Simulation summary

| formula | symmetry | system | measured | theory | remark | result |
|---|---|---|---|---|---|---|
| ZnV2O4 | Fd-3m | - | density 5100 kg/m³, or 5.1 g/cm³ | GGA-PBE | - | theoretical density 5.15 g/cc; signed distance to the hull of all other phases (positive above) -7 meV/atom; E_coh 5.53 eV atom⁻¹ |
| Na2Li7As3 | I4/mmm | - | - | GGA-PBEsol | without LO-TO splitting | maximum zone-center phonon frequency (no LO-TO splitting) 427 cm⁻¹ |
| Al2Se3 (aluminium selenide) | #9 | - | - | r2SCAN, with polar phonons by Feynman's polaron | - | effective mass of the large electron polaron 0.274 mₑ |
| SrCaNi2P2 | Aea2 | - | - | r²SCAN | - | net magnetic moment μ 0.0 μB/atom |
| LaZn5 | P6/mmm | - | - | GGA-PBEsol | - | ρph(300 K) in the ab plane 35.70 uOhm cm; phonon-limited resistivity along the c axis at 300 K 22.34 uOhm cm; λe-ph 0.481; electronic mean free path at T = 300 K 6.685 nm |
| zinc-blende CdSe | F-43m | +1% biaxial strain in the (001) plane | CdSe (F-43m): electron mass 0.119 m_e (film, doped, 10.5 nm, 4.2 K, cyclotron resonance) | GGA-PBEsol | - | me* 0.05 mₑ |
| NaInSe2 | #166 | - | volume 23.79 Å³/atom (diffraction) | GGA-PBEsol | - | average volume per atom 24 Å3/atom |
| cubic zinc telluride | - | +3% strain along [111], no Poisson relaxation | unstrained ZnTe (F-43m): electron mass 0.124 m_e | PBE+D3 | - | me* 0.08 mₑ |
| antifluorite dicalcium stannide | - | - | Ca2Sn (Pnma): band gap 0.9 eV (298 K) | r2SCANh | - | calculated band-gap energy 1.3 eV |
| Al2PN | #115 | - | - | GGA-PBE | - | elastic stiffness c44 86.92 GPa; Poisson's ratio (Voigt–Reuss–Hill average) 0.279; Vickers hardness predicted by an empirical model 9.274 GPa; longitudinal sound speed in the polycrystalline material 8.571 km/s; transverse elastic wave velocity in the polycrystal 4.744 km/s; Debye temperature from elastic constants 637.3 K |
| CN2S2Cl | #65 | - | - | r2SCAN+D4 | - | theoretical density 1.61 g/cc |
| hexagonal rhenium diboride | #194 | under 12 GPa pressure | - | GGA-PBEsol | - | density of states within about 0.2 eV of the Fermi energy 0.206 states/eV per atom; isotropically averaged Drude plasma energy 6.320 eV; ωp (basal plane) 4.694 eV; unscreened plasma frequency along c 8.704 eV; mean ρ0 × λ over crystal directions 10.44 10⁻¹⁶ Ω m²; basal-plane ρλ 16.70 10⁻¹⁶ Ω m² |
| Co3NiAl4 | Im-3m | - | - | MEAM (force field) | - | ΔH_mix relative to NiAl (Pm-3m) and CoAl (Pm-3m) 57.18 meV/atom |
| Mn2AlSb | #4 | (001) face, 14.8 Å thick film | - | GGA-PBE | - | mean distance to the closest neighbouring atom 2.566 Å; film thickness measured between the outermost atomic centers 14.23 Å; shortest interatomic distance d_min 2.515 Å |
| HfZrSi2 | #31 | (100) face, 5.6 Å thick film | - | PW91 | - | work function φ 3.5 eV |
| Ag2TaNbO6 | #146 | (0001) plane strained biaxially by +3% | - | GGA-PBE | - | me* 0.73 mₑ |